Formula; Space group; System; Theory; Remark; Result; expt.
Ba4LuPt3O12; C2/m; -; r2SCAN; -; "resistivity × MFP, worst axis 167 ×10⁻¹⁶ Ω m²; spin polarisation of the current -89 %"; -
Na2BaNpF8; I-4m2; -; r2SCAN; -; magnetization M 0.25 μ_B/atom; -
Mg3Pd4In2; P-3m1; neutral indium vacancy (V_In), 36-atom cell, from the pure elements; HSE06; doubtful: it includes the strain energy of another functional's geometry; formation energy E_f 2.21 eV; -
alpha-AgGaO2; R-3m; mercury atom occupying a silver lattice site (Hg_Ag), 14.3% Hg; r2SCAN; -; "theoretical maximum bandgap in the neighbourhood of the Fermi energy 0.513 eV; theoretical energy of the lowest unoccupied state relative to the highest occupied state 0.000 eV"; undoped AgGaO2 (3-layer polytype, R-3m): band gap = 2.5 eV (powder, diffuse reflectance)
WFe4Pt; F-43m; -; r2SCAN; -; "density of states at the Fermi level with spin-orbit coupling 0.79 per eV per atom; atomization energy per atom with SOC 5.18 eV atom⁻¹"; -
NbMn4Ni15; P4/mmm; -; r2SCAN; -; "saturation magnetic polarisation J_s 1.13 T; spin polarization of the density of states at the Fermi level -36 %"; -
BiS2; C2/m; -; r²SCAN+rVV10; without LO-TO splitting; highest-frequency Γ mode without LO–TO splitting 465 cm-1; -
BiSb3S6; Cm; -; rVV10; -; "harmonic mean of the directional hole effective masses 1.077 m0; G_Hill 12.24 GPa; Young's modulus (Voigt–Reuss–Hill average) 32.03 GPa; polycrystalline Poisson's ratio ν (Hill average) 0.308"; -
C12H6Br2Cu2FeN8; C2/c; (100) slab, top layer Cu, then C, from the bulk band edges; HSE06; -; VBM depth below vacuum 5.81 eV; -
LiTaO3; Pnma; nickel atom occupying a lithium lattice site (Ni_Li); HSE06; -; "(+3/+2) thermodynamic transition level above the valence band edge 0.49 eV; (+3/+2) thermodynamic transition level below the conduction band edge 3.75 eV; (+2/+1) thermodynamic transition level above the valence band edge 1.05 eV; (+2/+1) thermodynamic transition level below the conduction band edge 3.19 eV; (+1/0) thermodynamic transition level above the valence band edge 4.22 eV; (+1/0) thermodynamic transition level below the conduction band edge 0.02 eV"; -
YNi2Si3; I4/mmm; -; r2SCAN; -; "minimum nickel–silicon bond distance d_min 2.26 angstrom; minimum yttrium–silicon bond distance d_min 2.97 angstrom"; -
Cu2GeSTe2; Imm2; +2.25% shear strain between [100] and [010]; AM05; -; N(E) within ~0.2 eV of E_F 0.271 states/eV per atom; -
Pd4Au3Zn2; C2/m; -; r2SCAN; -; "lightness in the CIE L*a*b* color space 80; colour parameter a* 1; b* 5; metric chroma C*_ab 5"; -
Ni8PdP2; P-1; -; r2SCAN; -; "Ni 3d orbital occupancy per atom 8.9; Ni 3d-band center vs. E_F (occupied states) -2.02 eV; Pd 4d orbital occupancy per atom 9.4; Pd 4d-band center vs. E_F (occupied states) -2.95 eV; P 3p orbital occupancy per atom 3.7; P 3p-band center vs. E_F (occupied states) -6.01 eV"; -
BiMgPaO6; P312; -; r2SCAN; -; heat of formation -2.49 eV atom⁻¹; -
CuSO4; C2/c; -; HSE06; -; highest Cu on-site moment magnitude within atom-centered spheres 0.78 μ_B; CuSO4 (Pnma): ordered moment = 0.83 μB (for Cu, 4.2 K)